DFT results

When Ba(BF4)(PF6) (P-62m) is calculated with DFT-r2SCAN, the n (E ⊥ c) is 1.358 and the nc is 1.361. We ran DFT-r2SCAN on Cu2InAlTe4 (I-4) and found that its n (E ⊥ c) is 3.155 and its nc is 3.114. When defect chalcopyrite HgGa2Te4 is calculated with r2SCAN and r2SCAN+rVV10, the n (E ⊥ c) is 3.180 and the nc is 3.144. When Mg2ZnTe3 (Cc) is calculated with r2SCAN and r2SCAN+rVV10, the refractive index with the optical electric field at polar angle 69° from the z-axis and azimuthal angle 0° from the x-axis is 2.395, the index of refraction for b-polarized light is 2.395 and the refractive index with the optical electric field at polar angle 21° from the z-axis and azimuthal angle 180° from the x-axis is 2.409. When CdZn3Se4 (P-4m2) is calculated with DFT-r2SCAN, the n (E ⊥ c) is 2.537 and the nc is 2.547. We ran DFT-r2SCAN on BaMgTe2O7 (Ama2) and found that its n (E ∥ a) is 1.935, its index of refraction for b-polarized light is 1.843 and its nc is 2.035. We ran DFT-r2SCAN on MgHgS2 (I-42d) and found that its n (E ⊥ c) is 2.340 and its nc is 2.359. When CaCl2·6H2O (P321) is calculated with r2SCAN and r2SCAN+rVV10, the n (E ⊥ c) is 1.577 and the nc is 1.526. When it is measured, the refractive index is 1.55 (at 589 nm, in the basal plane, grain immersion in white light) and the refractive index is 1.4949 (at 589 nm, along c). We ran DFT-r2SCAN on CsErSiS4 (P2_12_12_1) and found that its n (E ∥ a) is 2.159, its index of refraction for b-polarized light is 2.119 and its nc is 1.953. When InPSeS3 (P1) is calculated with r2SCAN and r2SCAN+rVV10, the refractive index with the optical electric field at polar angle 64° from the z-axis and azimuthal angle −130° from the x-axis is 2.330, the refractive index with the optical electric field at polar angle 79° from the z-axis and azimuthal angle 135° from the x-axis is 2.353 and the refractive index with the optical electric field at polar angle 29° from the z-axis and azimuthal angle 23° from the x-axis is 2.435. We ran DFT-r2SCAN on Ag2CdSiSe4 (I-42m) and found that its n (E ⊥ c) is 2.680 and its nc is 2.698. We ran DFT-r2SCAN on Li2PO2N (Cmc21) and found that its n (E ∥ a) is 1.635, its index of refraction for b-polarized light is 1.678 and its nc is 1.754. We ran r2SCAN and r2SCAN+rVV10 on W3MoSe8 (P-6m2) and found that its n (E ⊥ c) is 3.848 and its nc is 2.536. We ran DFT-r2SCAN on BeZnSi2P4 (I-4) and found that its n (E ⊥ c) is 3.012 and its nc is 3.042. When Ag2GaBS4 (I-4) is calculated with DFT-r2SCAN, the n (E ⊥ c) is 2.609 and the nc is 2.526. When Ca2ZnAs2 (Cmc2_1) is calculated with DFT-r2SCAN, the n (E ∥ a) is 3.056, the index of refraction for b-polarized light is 3.019 and the nc is 3.019. We ran DFT-r2SCAN on Ag2GeS3 (Cc) and found that its refractive index with the optical electric field at polar angle 81° from the z-axis and azimuthal angle 0° from the x-axis is 2.635, its index of refraction for b-polarized light is 2.757 and its refractive index with the optical electric field at polar angle 9° from the z-axis and azimuthal angle 180° from the x-axis is 2.774. We ran DFT-r2SCAN on rhombohedral BiAlO3 and found that its n (E ⊥ c) is 2.351 and its nc is 2.289. When La6Al2SiS14 (P3) is calculated with DFT-r2SCAN, the n (E ⊥ c) is 2.501 and the nc is 2.448. When La3InS6 (P21212) is calculated with DFT-r2SCAN, the n (E ∥ a) is 2.621, the index of refraction for b-polarized light is 2.682 and the nc is 2.615. We ran DFT-r2SCAN on BaSrTi2N4 (P4mm) and found that its n (E ⊥ c) is 2.803 and its nc is 2.587. When NaGe2N3 (Cmc21) is calculated with DFT-r2SCAN, the n (E ∥ a) is 2.212, the index of refraction for b-polarized light is 2.123 and the nc is 2.144. We ran r2SCAN and r2SCAN+rVV10 on Ga(NH3)F3 (Aem2) and found that its n (E ∥ a) is 1.507, its index of refraction for b-polarized light is 1.514 and its nc is 1.515. When Na4SnS4 (P-42_1c) is calculated with DFT-r2SCAN, the n (E ⊥ c) is 1.961 and the nc is 1.934.